{"compound": "NaTaF6", "space_group": "I4/m", "method": "r²SCAN0", "volume [Å³ per atom]": 17.8}
{"compound": "Ti₃PdO", "space_group": "Pm3̄m, no. 221", "method": "DFT-r2SCAN", "formation energy [eV per atom]": -1.39}
{"compound": "BeZn₂S₃", "space_group": "P3m1, no. 156", "method": "PET-OMAD-S (machine-learned potential)", "volume [Å³ per atom]": 17.5}
{"compound": "Sr₂Si(CN₂)₄", "space_group": "I4̄, no. 82", "method": "DFT-r2SCAN", "density [g/cm³]": 2.79, "energy above competing phases [meV/atom]": 94, "cohesive energy [eV/atom]": 5.77}
{"compound": "ferrous bromide", "system": "nanosheet, +2% biaxial strain in its plane", "method": "DFT (LDA)", "lowest optical phonon at the zone centre (negative if imaginary) [cm⁻¹]": 98.49}
{"compound": "KIr₄B₄", "space_group": "P4₂/n, no. 86", "method": "DFT-r2SCAN", "density [g/cm³]": 12.19, "cohesive energy [eV/atom]": 6.31, "states at Fermi level [per eV per atom]": 0.32}
{"compound": "Ir2RhPt", "space_group": "I4/mmm", "method": "DFT-PBE", "density of states within about 0.2 eV of the Fermi level [states/eV per atom]": 1.363, "mean Fermi velocity [10⁵ m/s]": 4.234}
{"compound": "LaPt", "space_group": "Cmcm, no. 63", "method": "DFT-PBE", "density [g/cm³]": 10.84, "energy above competing phases [meV/atom]": -91, "cohesive energy [eV/atom]": 6.05, "states at Fermi level [per eV per atom]": 0.73}
{"compound": "BaMgTl₃", "space_group": "I4̄m2, no. 119", "system": "wavelength: 250, thickness: 10", "method": "DFT-PBEsol", "least plasma energy over polarisations [eV]": 3.31, "ratio of the second-greatest to the greatest of the three principal plasma energies": 1, "reflectance at 250 nm [%]": 62, "plasmonic quality −ε1/ε2 at 250 nm": 1.18, "lightness L*": 82, "redness a*": 0.00}
{"compound": "CaLa₂SnO₆", "space_group": "R3̄, no. 148", "method": "r²SCAN, averaged at 300 K", "mean hole mass [mₑ]": 1.48}
{"compound": "SrMgCd₂", "space_group": "Fm3̄m, no. 225", "method": "DFT-r2SCAN", "width of the hyperbolic range of photon energy [eV]": 0.00, "chroma C*": 14, "lightness L*": 86, "redness a*": 0.00, "yellowness b*": 14, "least plasma energy over polarisations [eV]": 5.52}
{"compound": "W₄Nb", "space_group": "R3̄m, no. 166", "method": "PET-OMAD-S (machine-learned potential)", "shear modulus (Hill average) [GPa]": 103.3, "Young's modulus (Hill average) [GPa]": 274.2, "elastic constant C11 [GPa]": 402.5, "elastic constant C12 [GPa]": 195.5, "elastic constant C13 [GPa]": 197.1, "elastic constant C33 [GPa]": 400.2}
{"compound": "LaSb₃F₁₂", "space_group": "R3m, no. 160", "method": "r²SCAN+D3", "volume [Å³ per atom]": 14.7}
{"compound": "HfNb₂O₇", "space_group": "R3̄m, no. 166", "method": "DFT-PBE", "density [g/cm³]": 3.46, "energy above competing phases [meV/atom]": 9, "cohesive energy [eV/atom]": 7.12}
{"compound": "L12 Fe₃Pt", "method": "DFT-PBEsol", "density of states within about 0.2 eV of the Fermi level [states/eV per atom]": 1.106, "spin polarisation near the Fermi level [%]": -45.39, "largest spin moment on one atom [μB]": 2.620, "experimental value": "ordered moment 2.7 μB (for Fe)"}
{"compound": "SrBi₃", "space_group": "Pm3̄m, no. 221", "method": "DFT (LDA)", "volume [Å³ per atom]": 30.1}
{"compound": "NaSn₂Sb₂", "space_group": "R3̄m, no. 166", "method": "r²SCAN+rVV10", "formation energy [eV per atom]": -0.20}
{"compound": "KAuZn", "space_group": "P4/nmm, no. 129", "method": "DFT-r2SCAN", "density [g/cm³]": 6.28, "cohesive energy [eV/atom]": 2.18, "states at Fermi level [per eV per atom]": 0.37}
{"compound": "AlB₂P₂As", "space_group": "I4̄m2, no. 119", "method": "HSE06@PBE", "computed band gap [eV]": 1.27}
{"compound": "Rb₂HgPdF₆", "space_group": "Fm3̄m, no. 225", "method": "DFT-HSE06", "computed least direct gap [eV]": 2.75, "density [g/cm³]": 5.58}
{"compound": "AgZn₂InS₄", "space_group": "I4̄, no. 82", "method": "r²SCAN+rVV10", "density [g/cm³]": 4.63, "energy above competing phases [meV/atom]": 11, "cohesive energy [eV/atom]": 3.44}
{"compound": "GeH₂As₂O₈·H₂O", "space_group": "P1, no. 1", "method": "r²SCAN+rVV10", "magnetic moment [μB per atom]": 0.00}
{"compound": "zincblende Si₀.₅Ge₀.₅", "system": "-2.4% biaxial strain in the (001) plane", "method": "DFT-PBE", "remark": "without LO-TO splitting", "highest zone-center phonon [cm⁻¹]": 413, "experimental value": "Si0.5Ge0.5 (diamond-type random alloy, Fd-3m): highest zone-centre phonon 490 cm⁻¹ (film, 300 K, Raman scattering)"}
{"compound": "TaCo3B2", "space_group": "P6/mmm", "method": "DFT-PBE", "shear modulus [GPa]": 166.9, "Young's modulus [GPa]": 419}
{"compound": "NaBi₃O₄Cl₂", "space_group": "Amm2, no. 38", "method": "HSE06 with spin-orbit coupling", "computed band gap [eV]": 3.11, "experimental value": "NaBi3O4Cl2 (alloy, I4/mmm): band gap 3.04 eV (UV-vis diffuse reflectance)"}
{"compound": "Zr₅F₁₆", "space_group": "P4/nnc, no. 126", "method": "DFT-HSE06", "computed band gap [eV]": 1.85}
{"compound": "Lu₃As₂Te", "space_group": "Immm, no. 71", "method": "DFT-r2SCAN", "phonon-limited resistivity at 300 K along the best direction in r2SCAN [μΩ cm]": 17.85, "ratio of the highest to the lowest resistivity by direction in r2SCAN": 1.09, "phonon-limited resistivity at 77 K by Ziman's formula in r2SCAN [μΩ cm]": 3.52, "rise of the phonon-limited resistivity with temperature at 300 K in r2SCAN [% per K]": 0.351, "Drude lifetime of the electrons at 300 K in r2SCAN [fs]": 14.4, "plasma energy in r2SCAN [eV]": 4.24}
{"compound": "ZrTe2Se", "space_group": "P21/m", "method": "r²SCAN+D4", "volume [Å³ per atom]": 28.4}
{"compound": "Na₂BaZnV₂O₈", "space_group": "P3̄m1, no. 164", "method": "DD-r²SCANH with spin-orbit coupling", "computed band gap [eV]": 6.65}
{"compound": "cinnabar-type cadmium telluride", "space_group": "P3₂21, no. 154", "method": "DFT-PBE", "bulk modulus [GPa]": 38, "experimental value": "CdTe (cubic ZnS type, F-43m): bulk modulus 42 GPa (mean cation polyhedral modulus, equals crystal's by symmetry)"}
{"compound": "HgI₄", "space_group": "C2/c, no. 15", "system": "no spin", "method": "r²SCAN+rVV10", "volume [Å³ per atom]": 42.0}
{"compound": "Au₂AgIn", "space_group": "P3m1, no. 156", "method": "DFT-r2SCAN", "remark": "doubtful", "density of states within about 0.2 eV of the Fermi level [states/eV per atom]": 0.240}